r2SCAN+rVV10 predicts that the (110) surface of Sr4BiPO (space group I4mm) (ending in half a plane of Sr over Sr2BiPO, from the bulk band edges) has a surface electron affinity of 1.1 eV.

r2SCAN meta-GGA predicts that La17ZrZn17AlSi18 (space group #25) has a rigidity modulus of 62 GPa and an elastic modulus of 149 GPa.

r2SCAN and r2SCAN+rVV10 gives PtS2 (space group P63mc) a largest linear electro-optic coefficient of 5.17 pm/V, a largest product of the cubed refractive index and the Pockels coefficient of 108 pm/V and a largest electro-optic n³r normalised to the permittivity along the field of 14.2 pm/V.

HSE06 hybrid DFT predicts that NaPbErCl6 (space group #163) (remark: 4f levels left out) has a calculated energy gap of 5.0 eV.

r2SCAN+rVV10 shifted to the HSE06 gap gives NaPbIn2Br6 (space group #146) a refractive index at 589 nm (E ⊥ c) of 2.06 and a real part of the refractive index for E ∥ c at 589 nm of 1.94.

r2SCAN meta-GGA gives Cu2AgAl (space group #59) a Cu–Al nearest-neighbor distance of 2.57 angstrom and a Cu–Ag nearest-neighbor distance of 2.69 angstrom.

r2SCAN meta-GGA gives Sr2ErRuO6 (space group #14) (temperature: 300 K) a frequency ω at which the normalized cumulative κL reaches 50% of 60 cm-1 and a frequency ω at which the normalized cumulative κL reaches 90% of 167 cm-1.

MACE-MPA-0 (machine-learned potential) gives RbCu3OSe (space group P3m1) a Hill-averaged shear modulus GH of 4.34 GPa, an E_VRH of 12.23 GPa, a C11 of 39.46 GPa, a C12 of 28.86 GPa, a C13 of 15.40 GPa and a C33 of 22.22 GPa.

HSE06 hybrid DFT predicts that tin (Sn) (space group #63) ((001) plane strained biaxially by +3%, remaining dimensions unchanged) has a calculated energy gap of 0.3 eV. In experiments on unstrained Sn (α), the band gap is 0.0 eV (0 K, direct).

optB88-vdW predicts that selenium (Se) (space group #67) has a volume per atom of 31 A^3/atom. When Se (P21/c) is measured, the volume is 30.28 Å³/atom (diffraction).

r2SCAN+rVV10 gives a P21/c Co2Al9 (001)/P42/mnm germanium dioxide (100) junction (remark: this method failed a lab check: work of separation) a work of separation per unit area of 2.06 J/m2.

r2SCAN+U predicts that ZnNi9O10 (110) (space group #2) (outermost layer ZnNi4O5, subsurface Ni5O5, from the bulk band edges) has a surface ionization potential (IP) of 5.1 eV.

HSE06+D3(BJ) gives Hf2ZrNbS8 (space group #156) (pressure: 2 GPa) a calculated energy gap of 0.0 eV.

HSE06 hybrid DFT gives iridium substituting for hafnium (IrHf) in ferroelectric orthorhombic hafnium oxide an ε(+3/+2) − Ev of 0.21 eV, an Ec − ε(+3/+2) of 5.88 eV, an ε(+2/+1) − Ev of 0.60 eV, an Ec − ε(+2/+1) of 5.49 eV, an ε(+1/0) − Ev of 1.56 eV and an Ec − ε(+1/0) of 4.52 eV.

r2SCAN meta-GGA gives PbCuO2 (space group #74) a largest altermagnetic splitting between spin-up and spin-down bands of 0.22 eV, a mean altermagnetic band splitting of 0.041 eV and an energy of the lowest non-altermagnetic order relative to the lowest altermagnetic order of 13.9 meV per magnetic atom.

r2SCAN meta-GGA predicts that FeIn2Si (space group #194) (remark: doubtful: it relaxed to a cell whose proportions differ from the given one's by over 8%) has a lowest zone-center optical phonon frequency (negative if imaginary) of 35.85 cm-1.